According to hybrid DFT (HSE06), IrCu3Cs2F12 [R-3m, no. 166] has a largest absolute integrated magnetization in any Cu atomic sphere of 0.82 μ_B and a largest absolute integrated magnetization in any Ir atomic sphere of 0.54 μ_B. At the hybrid DFT (HSE06) level, CaPaV2O8 [I-4m2] shows a largest absolute integrated magnetization in any V atomic sphere of 0.68 μ_B. At the hybrid DFT (HSE06) level, MoAc2YO6 [P2_1/c, no. 14] shows a largest absolute integrated magnetization in any Mo atomic sphere of 1.72 μ_B. According to hybrid DFT (HSE06), IrRb2Cs3O6 [C2/m, no. 12] has a largest absolute integrated magnetization in any Ir atomic sphere of 0.80 μ_B and a largest absolute integrated magnetization in any O atomic sphere of 0.23 μ_B. According to hybrid DFT (HSE06), TlIr(PO4)2 [C2/m] has a largest absolute integrated magnetization in any Ir atomic sphere of 0.83 μ_B. According to hybrid DFT (HSE06), Tl2Mn(SO4)2·6H2O [P2_1/c, no. 14] has a largest absolute integrated magnetization in any Mn atomic sphere of 4.28 μ_B. At the hybrid DFT (HSE06) level, Co2Ca3O7 [Cc, no. 9] shows a largest absolute integrated magnetization in any Co atomic sphere of 2.34 μ_B and a largest absolute integrated magnetization in any O atomic sphere of 0.14 μ_B. At the hybrid DFT (HSE06) level, NaTl2MnCl6 [I4/m] shows a largest absolute integrated magnetization in any Mn atomic sphere of 3.71 μ_B. At the hybrid DFT (HSE06) level, HgRa2F8 [Immm, no. 71] shows a largest absolute integrated magnetization in any F atomic sphere of 0.20 μ_B and a largest absolute integrated magnetization in any Hg atomic sphere of 0.15 μ_B. At the hybrid DFT (HSE06) level, Fe3O5B [Pnma, no. 62] shows a largest absolute integrated magnetization in any Fe atomic sphere of 4.01 μ_B and a largest absolute integrated magnetization in any O atomic sphere of 0.10 μ_B. Experiment gives it an ordered moment of 3.9 μB (low-temperature charge-ordered ludwigite, doubled c, for Fe, 10 K, neutron powder diffraction). At the hybrid DFT (HSE06) level, NiYCaS3 [Cmcm, no. 63] shows a largest absolute integrated magnetization in any Ni atomic sphere of 0.91 μ_B. According to hybrid DFT (HSE06), FeMg3O4 [P-1, no. 2] has a largest absolute integrated magnetization in any Fe atomic sphere of 3.46 μ_B. At the hybrid DFT (HSE06) level, AmCoO3 [C2/m, no. 12] shows a largest absolute integrated magnetization in any Am atomic sphere of 5.46 μ_B. At the hybrid DFT (HSE06) level, chromium(II) orthosilicate (Cr2SiO4) [Fddd, no. 70] shows a largest absolute integrated magnetization in any Cr atomic sphere of 3.02 μ_B. According to hybrid DFT (HSE06), BaNdFe2O5 [P4/mmm] (remark: 4f moments left out) has a largest absolute integrated magnetization in any Fe atomic sphere of 3.77 μ_B. At the hybrid DFT (HSE06) level, Ga2MnI6Cl2 [C2/m, no. 12] shows a largest absolute integrated magnetization in any Mn atomic sphere of 4.52 μ_B.